Calculated properties

- Hf2Be17 (space group P63/mmc, No. 194): r2SCAN meta-GGA cell volume per atom 9.2 Å³ per atom
- LiCu2F6 (space group P42/mnm, No. 136): r2SCAN meta-GGA cell volume per atom 10.5 Å³ per atom
- C14H9IN2 (space group P-1): r2SCAN+rVV10 cell volume per atom 11.1 Å³ per atom
- ordered NaTaSe1.5S0.5 (space group P3m1, No. 156): r2SCAN meta-GGA cell volume per atom 19.5 Å³ per atom
- Cu5AuAg2In6Sn2 (space group Fmm2, No. 42), (010) in-plane biaxial strain of +2.4%: DFT (PBEsol) cell volume per atom 19.0 Å³ per atom
- KMgMnCl5 (space group C2/c): r2SCAN+U+rVV10 cell volume per atom 25.9 Å³ per atom
- AlB2-type magnesium diboride (space group P6/mmm, No. 191): MACE-MPA-0 (machine-learned potential) cell volume per atom 9.5 Å³ per atom [experiment: volume 9.68 Å³/atom (diffraction)]
- TiBrI2 (space group Ama2, No. 40), uniaxial strain ∥ [010]: +1%: rVV10 (remark: doubtful) cell volume per atom 33.3 Å³ per atom
- Y5Mg4Al4 (space group I4/m, No. 87): r2SCAN meta-GGA cell volume per atom 24.9 Å³ per atom
- Y2AgAuTe (space group P-6m2, No. 187), at 3 GPa: TM cell volume per atom 24.9 Å³ per atom
- ordered Hf0.5Ti1.5N (space group Imma, No. 74): MACE-MPA-0 (machine-learned potential) cell volume per atom 13.2 Å³ per atom
- V2CrRh5 (space group Amm2, No. 38): DFT (PBEsol) (remark: not the ground state) cell volume per atom 13.1 Å³ per atom